| Crystal | Symmetry | System | Method | Remark | Result | experimental value |
|---|---|---|---|---|---|---|
| K2AuSb | P63/mmc | - | HSE06 with spin-orbit coupling | - | HSE06+SOC band gap 0.14 eV; HSE06 topological band gap 0.14 eV | - |
| PdNi | I41/amd | - | EAM (force field) | - | lowest zone-center optical phonon frequency (negative if imaginary) 151.2 cm-1 | - |
| zinc-blende ZnSe | - | +0.75% isotropic strain within the (001) plane | PBEsol | - | volumetric mass density 5.342 g cm⁻³; mean distance to the closest neighbouring atom 2.443 Å; shortest Se–neighbor distance in the first coordination shell 2.443 Å; longest Se bond length in the first coordination shell 2.443 Å; strain component in the direction normal to (001) -0.914 % | unstrained ZnSe (F-43m): density = 5.26 g/cm³ (300 K) |
| AuCs6SbTe | Imm2 | - | r2SCAN+rVV10 | - | net spin moment 0.0 μB/atom | - |
| cubic double perovskite strontium zinc tungstate | - | - | r2SCAN+rVV10 | - | calculated minimum direct band gap 3.505 eV | - |
| Be4KAs3 | P4/mmm | - | r²SCAN | - | volumetric mass density 3.58 g cm⁻³; cohesive energy per atom 3.44 eV/atom | - |
| YBF | Cmcm | - | r2SCAN+rVV10 | - | E_form -2.3 eV/atom | - |
| GaLuSr2O5 | Ima2 | - | HSE06 | - | calculated min. direct gap 3.77 eV | - |
| Sn2PbCa3 | P4/mmm | - | r²SCAN | - | solar absorptivity of a planar surface 35 %; plasmonic quality factor −ε1/ε2 at 555 nm 0.34; reflectivity R(λ = 555 nm) 59 %; reflectivity difference ΔR between polarisations at λ = 555 nm 33 points; second-highest principal plasma energy divided by the highest 1 | - |
| Pd4GeSi | P-6 | neutral Si vacancy (site 1 of 2), 36-atom supercell | PBEsol | - | D(E) averaged from about 0.4 eV below to about 0.4 eV above EF 0.323 states/eV per atom | - |
| WHo3N4 | Pm-3m | - | r²SCAN | 4f moments left out | largest site-resolved magnetic moment 1.15 Bohr magnetons; magnetisation μ0M 0.00 T | - |
| L10 HgPt | - | - | anisotropic Eliashberg theory in PBEsol | - | superconducting critical temperature Tc (anisotropic Migdal–Eliashberg) 0.0 K | - |
| NaMo6S8 | R-3 | - | r²SCAN | - | volumetric mass density 5.10 g cm⁻³; signed distance to the hull of all other phases (positive above) 5 meV/atom; cohesive energy per atom 4.79 eV/atom; DOS(EF) 0.56 per eV per atom | - |
| ScInN2 | P-4m2 | - | PBEsol | - | average volume per atom 15 Å³/atom | - |
| HoB4 | P4/mbm | - | PBE | - | shear modulus G 140 GPa; Young's modulus E 334 GPa | - |
| InAlP2 | P-4m2 | +2.4% biaxial strain in the (100) plane, other dimensions held | B3PW91 | - | calculated energy gap 2.5 eV | In0.5Al0.5P (zincblende random alloy, F-43m): smallest direct gap = 2.6 eV (film, low-temperature optical absorption) |
| AlTlSe2 | I4/mcm | - | a calculation of effective masses (r2SCAN on HSE06+D3's structure, without spin-orbit coupling) | - | average hole effective mass 0.51 m0; electron DOS mass 0.30 m0; smallest principal value of the conduction-band effective mass tensor 0.18 m0; effective electron mass mn* in the direction of largest mass 0.40 m0; energy separation to the next conduction band at the CBM 3.14 eV; hole DOS mass 1.26 m0 | - |
| Sb2SeTe2 | R3m | sheet, N = 2 layers | PET-OMat-S+D3(BJ) (machine-learned potential) | - | cleavage energy Ecl 0.4 J/m^2 | - |
| NiPd2Be3 | P4/mmm | - | r²SCAN | - | phonon-limited resistivity at 300 K along the most conductive direction (r2SCAN) 7.15 micro-ohm cm; resistivity ratio of the least conductive to the most conductive direction at the r2SCAN level 1.47; r2SCAN electron-phonon resistivity at 77 K in the Ziman approximation 0.95 micro-ohm cm; phonon-limited temperature coefficient of resistivity α (300 K) 0.41 % per K; τ_Drude (300 K, r2SCAN) 17.1 fs; plasma energy ħω_p (r2SCAN) 5.98 eV | - |
| rock-salt barium selenide | - | pressurized to 4 GPa | B3PW91 | - | calculated minimum direct band gap 3.250 eV | BaSe (NaCl type, Fm-3m) at ambient pressure: smallest direct gap = 3.66 eV (single crystal, 2 K, direct gap at X point) |
| indium gallium zinc oxide | R3m | - | r2SCAN+rVV10 | - | frequency of the lowest-lying optical mode 89 cm-1; highest phonon frequency at Γ with the non-analytical term correction 671 cm-1; total width of the hyperbolic bands 248 cm-1 | - |
| MgNi2H3 | Cmce | - | r²SCAN | - | E_form -0.2 eV/atom | - |
| Pd3S | Cmcm | - | r2SCAN+rVV10 | - | max. eigenvalue of the ωp tensor 3.54 eV; largest minus smallest principal plasma frequency 1.52 eV | - |
| PdS | P63/mmc | on the lattice of NiS | r²SCAN | - | D(E) averaged from about 0.2 eV below to about 0.2 eV above EF 0.342 states/eV per atom; average vF 4.753 10⁵ m/s; direction-averaged ωp 5.122 eV; ωp (basal plane) 4.142 eV; c-axis unscreened plasma energy 6.663 eV; orientationally averaged ρλ figure of merit 12.86 10⁻¹⁶ Ω m² | - |